Calculated properties

r²SCAN gives K5Ni2O6 (potassium nickel oxide) (Cm) a maximum on-site magnetic moment of 1.87 Bohr magnetons, a magnetisation μ0M of 0.00 T and an energy gain of the FM state over the most stable alternative spin configuration of -4 meV per magnetic atom. PBE predicts that PtIr3Si4 (P4mm) has a calculated band gap Eg of 0.00 eV. Experimentally, YNiSb (F-43m) has a volume of 20.96 Å³/atom (diffraction). PBEsol predicts that YNiSb (F-43m) has an atomic volume of 20.6 Å3/atom. G0W0 from r2SCAN gives Li10Ti3Si2O15 (Cmc21) (start: r²SCAN) a lowest direct QP gap from one-shot GW starting from r2SCAN of 7.58 eV and a smallest vertical gap minus band gap by single-shot GW on r2SCAN orbitals of 0.00 eV. r2SCAN+rVV10 predicts that Cs2NaAcI6 (cesium sodium actinium iodide) (P21/c) has a total magnetic moment per atom of 0.00 μB/atom. PBEsol gives ordered K0.25Na0.75I (Pm-3m) a Δn (ne − no) of 0.000. PBEsol predicts that ScB2C2 (P4/mbm) has an average DOS within approximately ±0.2 eV of the Fermi level of 0.172 states/eV per atom, an isotropic shear modulus μ (Hill approximation) of 118.0 GPa, an E_VRH of 294.6 GPa, an elastic modulus C11 of 576.0 GPa, an elastic modulus C12 of 283.8 GPa and an elastic modulus C13 of 13.59 GPa. r2SCAN+rVV10 predicts that ordered K1.5Na0.5NiSe2 (Pmm2) has a wavenumber of the lowest optical phonon at the Γ point of 26 cm^-1 and a wavenumber of the highest vibrational mode at the Brillouin zone center with TO–LO splitting of 294 cm^-1. r²SCAN predicts that V2Fe4ZnGe (vanadium iron zinc germanide) (P4/mmm) has an E_form of -0.02 eV/atom. r2SCAN+rVV10 gives CsHgBrCl2 (P3221) a DOS effective mass of electrons mde of 0.55 mₑ, a minimum directional electron effective mass of 0.54 mₑ, an electron effective mass in the heaviest direction of 0.56 mₑ, an energy separation to the next conduction band at the CBM of 2.13 eV, a DOS effective mass md* for holes of 2.71 mₑ and a smallest principal effective mass of holes of 1.23 mₑ. r²SCAN gives Pt3VO8 (platinum vanadium oxide) (P2/m) a density of 10.02 g/cm³, a formation energy with respect to competing phases of 14 meV/atom and a cohesive energy of 4.85 eV/atom. As measured, ZnS (P63mc) at ambient pressure has a hole mass of 1.4 m_e (along c, top). PBE+D3 gives wurtzite ZnS (P63mc) (at 5 GPa) a hole conductivity effective mass (directional harmonic mean) of 0.447 mₑ. r²SCAN predicts that BaCrS3 (P63/mmc) has an attenuation length at a wavelength of 30.4 nm from time-dependent DFT of 95.3 nm, an attenuation length at a wavelength of 58.4 nm from time-dependent DFT of 6.5 nm, a reflectivity at 30.4 nm (TDDFT) of 0.42 %, a reflectivity at 58.4 nm (TDDFT) of 23.4 % and a 1/e absorption depth at 30.4 nm normalised to that at 58.4 nm of 14.6. linear response in PBEsol gives NaInSn6 (Fm-3m) an electron-phonon coupling constant of 1.35. PBE gives NaCl-type scandium monosulfide (at p = 2.5 GPa) an average DOS within approximately ±0.2 eV of the Fermi level of 0.494 states/eV per atom and a mean Fermi velocity ⟨vF⟩ of 7.627 10⁵ m/s. Experiment gives TiCu2Al (Fm-3m) at ambient pressure a volume of 13.66 Å³/atom (diffraction). PET-OMAD-S (machine-learned potential) predicts that Heusler TiCu2Al (at p = 4 GPa) has an atomic volume of 12.8 Å3/atom. LDA predicts that Ta incorporated on the W sublattice in ditungsten boride (I4/mcm) (on 1 of 16 sublattice sites) (remark: doubtful: it includes the strain energy of another functional's geometry) has a substitutional energy of -0.55 eV. PBE+U gives CrVO2F4 (P31) a total magnetic moment per atom of 0.38 μB/atom. LDA predicts that ordered InSe0.5S0.5 (R3m) has an average electron effective mass of 0.09 mₑ. PBEsol gives Li17Nb3Rh2Te8 (lithium niobium rhodium telluride) (P4/nmm) (wavelength: 633, thickness: 10) a minimum plasma frequency over polarization directions of 0.00 eV, a ratio of the second-largest to the largest principal plasma energy of 1, a reflectance R at λ = 633 nm of 24 %, a plasmonic FOM (−Re ε/Im ε) at 633 nm of 0.00, a lightness in CIE L*a*b* colour space of 58 and a color coordinate a* of -3. Experimentally, NaPO3 (P21/c) has a volume of 13.00 Å³/atom (diffraction). r²SCAN predicts that sodium metaphosphate (R32) has an atomic volume of 13.4 Å3/atom. PBEsol predicts that Sc2AlN3 (scandium aluminum nitride) (P-3m1) (ε_biax = +3% in the (10-10) plane) has a min. optical phonon freq. at Γ (imag. as negative) of 145.1 cm^-1, an isotropic average of the lattice thermal conductivity tensor at 300 K of 11.04 W/(m K), a κL perpendicular to c at 300 K of 11.47 W/(m K), a lattice thermal conductivity parallel to c (300 K) of 10.19 W/(m K) and a direction-averaged lattice contribution to the thermal conductivity at 300 K with every element isotopically pure of 11.05 W/(m K). r²SCAN predicts that SbTeCl (P3m1) has a density of 4.83 g/cm³, a formation energy with respect to competing phases of 1 meV/atom and a cohesive energy of 2.57 eV/atom. r2SCANh predicts that RbSbO3 (Pm-3m) has an atomic volume of 12.8 Å3/atom.